First-principles data

Compound & Symmetry & System & measured & Method & Remark & Result \\
\hline
intermetallic ZrPtIn & P$\bar{6}$2c & - & - & r²SCAN & - & real permittivity ε′ at 633 nm 10; Im(ε) at 633 nm 31 \\
calcium lanthanum thorium nitride CaLa$_{2}$ThN$_{4}$ & I4/mmm & - & - & r2SCAN shifted to the HSE06 gap & - & calculated absorption onset relative to the band gap 0.59 eV; direct absorption onset at α = 10 μm⁻¹ 2.23 eV; α$_{direct}$ at λ = 589 nm 6.9 per μm; η$_{max}$ of an ideal 0.5 μm thick solar cell (direct transitions only) 23.7 % \\
intermetallic CrRh$_{4}$CuAl$_{2}$ & P4/mmm & - & - & r²SCAN & - & Drude plasma energy ħΩ_p 3.06 eV; root mean square (RMS) electron velocity on the Fermi surface 3.71 ×10⁵ m/s; ρ$_{0}$ × λ 21.1 ×10⁻¹⁶ Ω m²; lowest free-carrier plasma energy 3.04 eV; maximum plasma frequency 3.09 eV; resistivity–mean free path product along the best axis 19.5 ×10⁻¹⁶ Ω m² \\
magnesium zinc rhodium oxide MgZn$_{2}$Rh$_{3}$O$_{8}$ & R$\bar{3}$m & - & - & HSE & - & magnitude of the largest Rh magnetic moment within atomic spheres 0.19 Bohr magnetons \\
trigonal tantalum hemicarbide (0001) covered by C49 zirconium disilicide (010) & - & - & - & r2SCAN+rVV10 & - & work of separation 5.23 J m⁻²; shortest film–substrate distance 2.61 angstrom; work function difference (ZrSi$_{2}$ minus Ta$_{2}$C) -0.0328 eV \\
CaCu2O3 & Pmmn & - & - & r2SCAN+U & - & mass density 4.93 g/cc; energy relative to competing phases 30 meV per atom \\
monoclinic AlNbO4 & C2/m & holes & - & HSE06 + SOC & The holes are so heavy that they may hop rather than move in bands, which the calculation assumes & Seebeck coefficient α for a doping density of 1e+18/cm³ at 900 K 879 μV K⁻¹; Seebeck coefficient α for a doping density of 1e+19/cm³ at 900 K 681 μV K⁻¹; Seebeck coefficient α for a doping density of 1e+20/cm³ at 900 K 482 μV K⁻¹; Seebeck coefficient α for a doping density of 1e+21/cm³ at 900 K 284 μV K⁻¹ \\
C11b CuZr$_{2}$ & - & - & volume = 19.33 Å³/atom (diffraction) & r²SCAN & - & atomic volume 19 Å³/atom \\
rubidium tin fluoride RbSnF$_{3}$ & Pmmn & 119Sn Mössbauer spectrum & - & r2SCAN+rVV10 & - & isomeric shift of Sn referred to CaSnO$_{3}$ or SnO$_{2}$ 2.83 mm/s; QS(Sn) 2.29 mm/s; V$_{zz}$ at the Sn nucleus -27.5 ×10²¹ V/m²; asymmetry parameter η of the Sn EFG tensor 0.16 \\
film of hexagonal tungsten mononitride (0001) on tetragonal Zr$_{3}$GeO$_{8}$(101) & - & - & - & r2SCAN+rVV10 with HSE06 band edges & this method failed a lab check: a barrier's change between two metals on one substrate & Φ$_{Bn}$ 1.57 eV; Φ$_{Bp}$ 4.14 eV \\
ZrPtZnIn & F-43m & - & - & r²SCAN & - & DOS at E$_{F}$ 0.36 per eV per atom \\
intermetallic Rh$_{6}$Ga$_{5}$ & Immm & - & - & r²SCAN & - & atomic volume 14 Å³/atom \\